DFT results

We ran r2SCAN+rVV10 on orthorhombic BaTe in Cmcm, No. 63 and found that its atomic volume is 40.1 Å^3/atom. Measurements on BaTe (Fm-3m) find a volume of 42.62 Å³/atom (diffraction).
When CuAu-ordered InGaP2 in P-4m2 (-1% biaxial strain in the (001) plane) is calculated with rSCAN, the atomic volume is 22.6 Å^3/atom.
We ran r²SCAN on trigonal CoNiCs3O5 in P3m1, No. 156 and found that its atomic volume is 23.7 Å^3/atom.
We ran PET-OMat-S (machine-learned potential) on rhombohedral CaCN2 in R-3m, No. 166 and found that its atomic volume is 14.9 Å^3/atom. As measured, CaCN2 (R-3m) has a volume of 14.54 Å³/atom (diffraction).